Computed values

DFT (r2SCAN) predicts that amorphous (Ta₂O₅)₀.₄₇₁(SiO₂)₀.₄₄₁(TeO₂)₀.₀₈₈ (remark: a learned potential made the glass) has a static dielectric constant of 13.020.
hybrid DFT (HSE06) gives TlNiInCl₆ (thallium nickel indium chloride) in No. 149 a computed least direct gap of 3.90 eV and a computed band gap with spin-orbit coupling of 3.78 eV.
DFT (r2SCAN) gives intermetallic Sc₂ZnAl₃ in No. 194 a reflectance (450 nm) of 54 %, a reflectance (550 nm) of 54 %, a reflectance (633 nm) of 56 % and a reflectance (650 nm) of 57 %.
EAM (force field) predicts that intermetallic Ni₂Pd₂Au in No. 59 (2:2 superlattice) has a bulk modulus of 159 GPa.
DFT-PBEsol gives SrZn2In in F-43m a lowest optical phonon at the zone centre (negative if imaginary) of 74.91 cm⁻¹.
HSE06 + spin-orbit coupling predicts that p-type conduction in MgP₂ (magnesium phosphide) in No. 64 has a highest power factor over relaxation time (300 K) of 4.6 ×10¹⁰ W/(m K² s).
HSE06 + spin-orbit coupling predicts that In0.5625Ga0.4375P/Al0.1875Ga0.8125As on GaAs(001) has an electron barrier from the first layer into the second of 0.0256 eV, a hole barrier from the first layer into the second of -0.327 eV, a computed first layer's gap of 1.84 eV and a computed second layer's gap of 1.53 eV.
r²SCAN+rVV10 shifted to the HSE06 gap gives KAgMgCl6 in C2 an onset of direct absorption at 10 per μm of 1.42 eV and an efficiency of an ideal solar cell 0.5 μm thick by direct absorption of 27.4 %.
DFT (r2SCAN) predicts that TmN (thulium nitride) in No. 225 has a shear modulus of 149 GPa, a Young's modulus of 354 GPa, a Poisson ratio of 0.19, a density of 11.1 g/cm³, a hydrostatic bulk modulus of 188 GPa and a universal anisotropy index of 0.00. In the lab, it shows a density of 10.923 g/cm³ (X-ray).
DFT-PBEsol predicts that intermetallic BaIn₅ in No. 191 has a volume of 28.2 Å³/atom.
DFT (r2SCAN) gives Ca₂Ge₂Te₃Se in No. 6 a computed band gap of 1.73 eV.
DFT (r2SCAN) gives InS in Pnnm a volume of 24.9 Å³/atom. Measurements on it find a volume of 23.29 Å³/atom (diffraction).
DFT (r2SCAN) predicts that beta-Sb₂O₃ has an energy above hull of 0.0 meV/atom, a cohesive energy of 4.13 eV/atom, a density of 5.66 g/cm³ and a formation energy with spin-orbit coupling of -1.389 eV/atom. Experimentally, it has a density of 5.8292 g/cm³ (valentinite, 298 K, X-ray diffraction) and a formation enthalpy of -706.1 kJ/mol, or -1.4637 eV/atom (valentinite, 298.15 K). Experimentally, Sb2O3 (phase not stated) has a cohesive energy of 4.14 eV per atom (heats of formation).
r²SCAN+rVV10 gives LaOI in P4/nmm a shear modulus of 23 GPa and a Young's modulus of 56 GPa.
r²SCAN+rVV10 gives FrAg2Br3 in Cmcm a nearest neighbours (Ag–Br) of 2.65 Å and a nearest neighbours (Fr–Br) of 3.71 Å.
PET-OMat-S (machine-learned potential) gives Au₂B (gold boride) in No. 194 an energy of formation of 0.47 eV/atom.
r²SCAN+U gives Ni₂CoTi₃(PO₄)₆ in No. 1 a mean Bader basin volume (Ni) of 10.3 Å³, a mean Bader basin volume (Co) of 8.8 Å³, a mean Bader basin volume (Ti) of 6.8 Å³, a mean Bader basin volume (P) of 2.8 Å³ and a mean Bader basin volume (O) of 15.0 Å³.
r²SCAN+rVV10 predicts that SnSb₂S₂Te₂ in No. 160 (uniaxial strain ∥ [1-100]: +2.4%) has an energy relative to the unstrained cell of 2.163 meV/atom and a uniaxial stress, positive in tension of 0.903 GPa.
DFT (r2SCAN) gives Ba2CaSeO6 in Fm-3m (at 600 K) a lattice thermal conductivity of 3.4 W/(m K), an isotopically pure lattice thermal conductivity of 3.4 W/(m K), a lattice thermal conductivity in 100 nm grains of 2.7 W/(m K), a lattice thermal diffusivity of 1.2 mm²/s, an isochoric heat capacity of 2.81 MJ/(m³ K) and a heat capacity weighted anharmonic linewidth percent of frequency of 2.9.
DFT (r2SCAN) predicts that a (100) slab of Sr₂FeMoO₆ (strontium iron molybdenum oxide) in No. 87 (terminated by a half-occupied layer of O over a half-occupied layer of O and Sr₂FeMoO₂) has a surface energy of 1.09 J/m2.
hybrid DFT (HSE06) predicts that Ba₂SiTe₄ in No. 11 has a computed band gap of 1.77 eV.
DFT (r2SCAN) gives Ni₄Sn₃Sb₉ (nickel tin antimonide) in No. 8 a states at the Fermi level per eV per atom of its element (Ni 3d) of 0.38, a states at the Fermi level per eV per atom of its element (Sn 5s) of 0.036, a states at the Fermi level per eV per atom of its element (Sn 5p) of 0.24, a states at the Fermi level per eV per atom of its element (Sb 5s) of 0.062 and a states at the Fermi level per eV per atom of its element (Sb 5p) of 0.20.
r²SCAN with HSE06 band edges predicts that the point defect Va_O in orthorhombic WO₃ in No. 60 (Wyckoff 8d, x = 0.22, y = 0.49, z = 0.01) (remark: further charges may be stable) has a transition level above valence band (+2/+1) of 2.86 eV, a transition level below conduction band (+2/+1) of 0.02 eV, a transition level above valence band (+1/0) of 2.88 eV and a transition level below conduction band (+1/0) of 0.00 eV.
DFT (r2SCAN) predicts that intermetallic CrNi₂Rh₅ in No. 139 has a wavelength (dip in reflectance) of 390 nm and a reflectance (dip in reflectance) of 68 %.
r²SCAN+rVV10 gives GaBr₂ (gallium bromide) in No. 52 a vibrational free energy (50 K) of 17 meV/atom, a vibrational free energy (100 K) of 8 meV/atom, a vibrational free energy (200 K) of -26 meV/atom, a vibrational free energy (298 K) of -70 meV/atom, a vibrational free energy (600 K) of -252 meV/atom and a vibrational free energy (1000 K) of -553 meV/atom.
DFT (r2SCAN) predicts that Rh₆Sn₅B₂ (rhodium tin boride) in No. 189 has a plasma energy of 3.5 eV, a root mean square Fermi speed of 0.54 ×10⁶ m/s, a states of both spins at Fermi level of 0.25 per eV per atom, an electron phonon coupling lambda of 0.20, a transport electron phonon coupling of 0.21 and a phonon energy below which half of the transport coupling lies of 16 meV.
r²SCAN+rVV10 with HSE06 band edges predicts that the CaCd₂Sb₂(0001) (P-3m1)/FeBO₃(0001) (R-3c) heterojunction has a valence offset (film less substrate) of 3.10 eV and a conduction offset (film less substrate) of -0.05 eV.
r²SCAN+rVV10 gives C₁₈H₁₀S₂ in No. 14 an energy above hull of 144 meV/atom, a cohesive energy of 5.57 eV/atom and a density of 1.57 g/cm³.
DFT (r2SCAN) gives Ti₂Ta₄C₃Sb₃ in No. 15 a states at the Fermi level per eV per atom of its element (Ti 3d) of 0.46, a states at the Fermi level per eV per atom of its element (Ta 5d) of 0.33, a states at the Fermi level per eV per atom of its element (C 2p) of 0.066, a states at the Fermi level per eV per atom of its element (Sb 5s) of 0.018 and a states at the Fermi level per eV per atom of its element (Sb 5p) of 0.16.
DFT-PBEsol gives Hf₃Ti₃MoW₂Cu₃ in No. 44 a bulk modulus of 167 GPa.
DFT (r2SCAN) predicts that Zr₂Cu₂GeSiP₂ in No. 115 has a unscreened plasma energy of free electrons of 3.09 eV, a least unscreened plasma energy over polarisations of 2.03 eV, a lowest plasmon of 18.52 eV, a sunlight absorbed by an opaque piece of 49 %, a daylight through a 10 nm film of 23 % and a width of hyperbolic range of 0.00 eV.
hybrid DFT (HSE06) gives n-type carriers in BaIn₂O₄ (barium indium oxide) in No. 14 a highest power factor over relaxation time (300 K) of 2.2 ×10¹⁰ W/(m K² s), a highest power factor over relaxation time (600 K) of 6.1 ×10¹⁰ W/(m K² s) and a highest power factor over relaxation time (900 K) of 11 ×10¹⁰ W/(m K² s).